{"compound": "TlIn2AcBr6", "space_group": "R3, rhombohedral", "method": "r²SCAN+rVV10", "formation energy [eV/atom]": -1.3}
{"compound": "LiAmSiO4", "space_group": "P21/c", "method": "r2SCAN meta-GGA", "sizes of spin moments (with spin-orbit coupling, Am) [μB]": 5.27}
{"compound": "CaYAu2In4", "space_group": "Amm2, orthorhombic", "method": "r2SCAN meta-GGA", "field gradient Vzz (Ca) [×10²¹ V/m²]": 1.81, "field gradient's asymmetry (Ca)": 0.61, "quadrupole coupling size (Ca) [MHz]": 1.78, "highest NQR line (Ca) [MHz]": 0.367, "field gradient Vzz (Y) [×10²¹ V/m²]": 4.94, "field gradient's asymmetry (Y)": 0.77}
{"compound": "Y6Fe2Ga", "space_group": "Immm, orthorhombic", "method": "r2SCAN meta-GGA", "elastic constant (C11) [GPa]": 89.0, "elastic constant (C12) [GPa]": 35.1, "elastic constant (C13) [GPa]": 45.6, "elastic constant (C22) [GPa]": 91.4, "elastic constant (C23) [GPa]": 33.3, "elastic constant (C33) [GPa]": 80.9}
{"compound": "Ta12NiRh3", "space_group": "Fm-3, cubic", "method": "r2SCAN meta-GGA", "density of states within about 0.4 eV of the Fermi level [states/eV per atom]": 0.692}
{"compound": "Ca3PtO6", "space_group": "R-3", "system": "at 600 K", "method": "r2SCAN meta-GGA", "median free path (heat carriers) [nm]": 25, "median speed (heat carriers) [km/s]": 2.8, "median lifetime (heat carriers) [ps]": 7.5}
{"compound": "KNa2P3O9", "space_group": "P-1, triclinic", "system": "chlorine substituting for oxygen, 2i site at (0.39, 0.11, 0.23)", "method": "HSE06 hybrid DFT", "transition level above valence band (+1/-1) [eV]": 4.55, "transition level below conduction band (+1/-1) [eV]": 2.60}
{"compound": "CaB6O4N4", "space_group": "C2/c, monoclinic", "system": "temperature: 300", "method": "r2SCAN meta-GGA", "lattice thermal conductivity along c at 300 K by the Boltzmann equation in r2SCAN [W/(m K)]": 3.33}
{"compound": "SrMg4", "space_group": "I4/m, tetragonal", "method": "r2SCAN meta-GGA", "unscreened plasma energy of free electrons [eV]": 4.83, "least unscreened plasma energy over polarisations [eV]": 4.61, "lowest plasmon [eV]": 9.89, "plasmonic quality −ε1/ε2 at 633 nm": 1.7, "sunlight absorbed by an opaque piece [%]": 22, "daylight through a 10 nm film [%]": 31}
{"compound": "SmAg2Si2", "space_group": "I4/mmm, tetragonal", "method": "r2SCAN meta-GGA", "interband ε2 (0.5 eV)": 26, "interband ε2 (0.75 eV)": 34, "interband ε2 (1 eV)": 27, "interband ε2 (1.25 eV)": 20, "interband ε2 (1.5 eV)": 19, "interband ε2 (2 eV)": 14}
{"compound": "wurtzite BAs", "space_group": "P63mc", "system": "at 4 GPa", "method": "r2SCAN meta-GGA", "lowest optical phonon at the zone centre (negative if imaginary) [cm⁻¹]": 138.3, "mean lattice thermal conductivity at 300 K [W/(m K)]": 1125, "lattice thermal conductivity across the c axis at 300 K [W/(m K)]": 1208, "lattice thermal conductivity along the c axis at 300 K [W/(m K)]": 959.0, "mean lattice thermal conductivity at 300 K with a single isotope of each element [W/(m K)]": 1300, "lab value": "BAs (F-43m) at ambient pressure: thermal conductivity = 1200 W/(m K) (300 K); BAs (zincblende, F-43m): thermal conductivity = 1000 W/(m K) (single crystal, grown by CVT with NH4I)"}
{"compound": "(001) Zr2Sn surface", "space_group": "Pnma, orthorhombic", "system": "thickness t = 9.1 Å", "method": "HSE06 hybrid DFT", "calculated band gap [eV]": 0.0}
{"compound": "LiBaBiSe3", "space_group": "P2_1/m, monoclinic", "method": "r²SCAN+rVV10", "hole mass (at 12° from the normal to the bc plane) [m_e]": 1.2, "hole mass (along b) [m_e]": 1.5, "hole mass (at 12° from c) [m_e]": 3.1}
{"compound": "SrNiPdZn", "space_group": "R3m", "method": "r2SCAN meta-GGA", "states at the Fermi level per eV per atom of its element (Sr 4d)": 0.31, "states at the Fermi level per eV per atom of its element (Ni 3d)": 0.48, "states at the Fermi level per eV per atom of its element (Pd 4d)": 0.15, "states at the Fermi level per eV per atom of its element (Zn 3d)": 0.011}
{"compound": "AgInSbSe4", "space_group": "Imma", "method": "r²SCAN+rVV10", "interband ε2 (3 eV)": 11, "interband ε2 (5 eV)": 8.5}
{"compound": "Ag2InScSe3S", "space_group": "P1, triclinic", "method": "r2SCAN meta-GGA", "electron effective mass [m_e]": 0.33}
{"compound": "Ge–As–Te glass (29 at.% Ge, 40 at.% As and 31 at.% Te)", "method": "r²SCAN with HSE06's shift", "remark": "a learned potential made the glass; this method failed a lab check: Tauc gap, between like materials", "calculated Tauc gap [eV]": 0.523}
{"compound": "ZnAl2S2TeSe", "space_group": "P1, triclinic", "system": "using the ZnGa2S2TeSe cell parameters", "method": "HSE06 hybrid DFT", "calculated smallest direct gap [eV]": 3.176, "median energy of the optical transitions [eV]": 6.809}
{"compound": "Sr2Ni2InSn5", "space_group": "Amm2", "method": "r2SCAN meta-GGA", "mean distance from In to its nearest neighbour [Å]": 2.505}
{"compound": "Sr5Ca3Te8", "space_group": "R-3m", "system": "at 300 K", "method": "r²SCAN+rVV10", "lattice thermal conductivity (a) [W/(m K)]": 5.5, "lattice thermal conductivity (b) [W/(m K)]": 5.5, "lattice thermal conductivity (c) [W/(m K)]": 6.4}
{"compound": "BaAg3Zn", "space_group": "P63/mmc", "method": "r2SCAN meta-GGA", "states at the Fermi level [per eV per atom]": 0.40}
{"compound": "RbSr(BH4)3", "space_group": "Pna2_1, orthorhombic", "method": "HSE06 hybrid DFT", "calculated band gap [eV]": 7.2}
{"compound": "TiW", "space_group": "Pbcm, orthorhombic", "method": "r2SCAN meta-GGA", "states at the Fermi level per eV per atom of its element (Ti 3d)": 1.43, "states at the Fermi level per eV per atom of its element (W 5d)": 0.68}
{"compound": "dibarium silicide (Ba2Si)", "space_group": "Pnma, orthorhombic", "system": "potassium substituting for barium, 4c site (0.02, 0.25, 0.17), most favorable growth conditions for this defect", "method": "r²SCAN with HSE06 band edges", "formation energy with Fermi level at valence band top (charge 0) [eV]": 0.84, "formation energy with Fermi level at valence band top (charge -1) [eV]": 0.84}
{"compound": "LaRhBN", "space_group": "P4/nmm, tetragonal", "method": "PET-OMAD-S (machine-learned potential)", "formation energy [eV/atom]": -1.1}
{"compound": "Sr2ZnHfSe5", "space_group": "Cmc2_1, orthorhombic", "method": "r²SCAN+rVV10", "electron effective mass [m_e]": 0.47}
{"compound": "TiW2", "space_group": "P-3m1, trigonal", "method": "r2SCAN meta-GGA", "largest spin moment within a sphere [μB]": 0.31}
{"compound": "BaCaTe2", "space_group": "Pmmn, orthorhombic", "method": "r²SCAN+rVV10", "formation energy [eV/atom]": -2.0}
{"compound": "copper(I) hexafluoroarsenate (CuAsF6)", "space_group": "C2/m, monoclinic", "method": "r2SCAN meta-GGA", "electrons per atom (filled shells, F 2p)": 5.4, "band centre from the valence band top (filled shells, F 2p) [eV]": -6.58}
{"compound": "cadmium(II) iodide (CdI2)", "space_group": "R-3m, rhombohedral", "system": "nanosheet, 3-layer slab", "method": "HISS", "surface ionization energy [eV]": 7.3}
{"compound": "W2NiPt", "space_group": "Pmmm", "method": "mBEEF", "density of states within about 0.4 eV of the Fermi level [states/eV per atom]": 0.750}
{"compound": "Ba5Nd8Mn4O21", "space_group": "I4/m, tetragonal", "method": "r²SCAN+U", "remark": "4f levels left out", "energy above hull [meV/atom]": 0.0, "density [g/cm³]": 6.61, "net moment without 4f moments [μB per formula unit]": 0.00}